DFT results

formula; symmetry; lab value; method; result
C8H10CdK2N2; C2/c; -; r²SCAN+rVV10; "dE_g/dP -170 meV/GPa; theoretical band gap volume deformation potential 1.83 eV; theoretical slope of the minimum direct gap vs. ln(V/V_0) 1.60 eV; K 10.7 GPa"
inverse spinel magnesium orthotitanate; Imma, orthorhombic; Mg2TiO4 (cubic inverse spinel, Fd-3m): bulk modulus = 166 GPa (powder, 300 K, high-pressure XRD); r2SCAN; "dE_g/dP 3.8 meV/GPa; theoretical band gap volume deformation potential -0.61 eV; theoretical slope of the minimum direct gap vs. ln(V/V_0) -1.21 eV; K 160 GPa"
C₂₀H₂₂N₄O₆; P1̄, triclinic; -; r²SCAN+rVV10; "dE_g/dP -153 meV/GPa; theoretical band gap volume deformation potential 1.95 eV; theoretical slope of the minimum direct gap vs. ln(V/V_0) 1.59 eV; K 12.7 GPa"
BiHfZrO6; Cmm2; -; r2SCAN; "dE_g/dP 4.5 meV/GPa; theoretical band gap volume deformation potential -0.82 eV; theoretical slope of the minimum direct gap vs. ln(V/V_0) 0.22 eV; K 183 GPa"
Sr₃TeO₆ (strontium orthotellurate); R3̄, rhombohedral; -; r2SCAN; "dE_g/dP 63.0 meV/GPa; theoretical band gap volume deformation potential -6.12 eV; theoretical slope of the minimum direct gap vs. ln(V/V_0) -6.66 eV; K 97.1 GPa"
Ba₃Ca₃As₄P₂; P6̄2m, hexagonal; -; r²SCAN+rVV10; "dE_g/dP -2.5 meV/GPa; theoretical band gap volume deformation potential 0.11 eV; theoretical slope of the minimum direct gap vs. ln(V/V_0) 1.84 eV; K 44.6 GPa"
CaSiF₆ (calcium fluorosilicate); R3̄, rhombohedral; -; r2SCAN; "dE_g/dP 268 meV/GPa; theoretical band gap volume deformation potential -2.35 eV; theoretical slope of the minimum direct gap vs. ln(V/V_0) -3.91 eV; K 8.8 GPa"
C₈H₆ClN₃O; P1̄, triclinic; -; r²SCAN+rVV10; "dE_g/dP -107 meV/GPa; theoretical band gap volume deformation potential 1.45 eV; theoretical slope of the minimum direct gap vs. ln(V/V_0) 1.34 eV; K 13.6 GPa"
C₂₂H₁₈CuLu₂N₂O₁₈; P1̄, triclinic; -; r²SCAN+rVV10; "dE_g/dP -11.3 meV/GPa; theoretical band gap volume deformation potential 0.23 eV; theoretical slope of the minimum direct gap vs. ln(V/V_0) 1.45 eV; K 20.0 GPa"
Y2Cu2O2SeS; P4mm; -; r2SCAN; "dE_g/dP 51.6 meV/GPa; theoretical band gap volume deformation potential -4.79 eV; theoretical slope of the minimum direct gap vs. ln(V/V_0) -4.79 eV; K 92.8 GPa"
Bi₂GeO₅; Cm, monoclinic; -; r2SCAN; "dE_g/dP 47.3 meV/GPa; theoretical band gap volume deformation potential -1.70 eV; theoretical slope of the minimum direct gap vs. ln(V/V_0) 0.56 eV; K 35.9 GPa"
CaZnCo₂F₈ (calcium zinc cobalt fluoride); Cmmm, orthorhombic; -; r²SCAN+U; "dE_g/dP -13.0 meV/GPa; theoretical band gap volume deformation potential 1.31 eV; theoretical slope of the minimum direct gap vs. ln(V/V_0) 1.19 eV; d ln M/d ln V 0.01; K 101 GPa"
C₁₈H₂₀N₂Se₂; P1̄, triclinic; -; r²SCAN+rVV10; "dE_g/dP -182 meV/GPa; theoretical band gap volume deformation potential 1.99 eV; theoretical slope of the minimum direct gap vs. ln(V/V_0) 2.02 eV; K 11.0 GPa"
Co₂Fe₃V(PO₄)₆; P1, triclinic; -; r²SCAN+U; "dE_g/dP -22.8 meV/GPa; theoretical band gap volume deformation potential 3.22 eV; theoretical slope of the minimum direct gap vs. ln(V/V_0) 3.17 eV; d ln M/d ln V 0.04; K 142 GPa"
frolovite (calcium metaborate tetrahydrate); -; -; r²SCAN+rVV10; "dE_g/dP 116 meV/GPa; theoretical band gap volume deformation potential -5.69 eV; theoretical slope of the minimum direct gap vs. ln(V/V_0) -5.51 eV; K 49.0 GPa"
Tl₂MnSnTe₄ (thallium manganese tin telluride); I4̄2m, tetragonal; -; r²SCAN+rVV10; "dE_g/dP -167 meV/GPa; theoretical band gap volume deformation potential 4.45 eV; theoretical slope of the minimum direct gap vs. ln(V/V_0) 3.28 eV; d ln M/d ln V 0.07; K 26.7 GPa"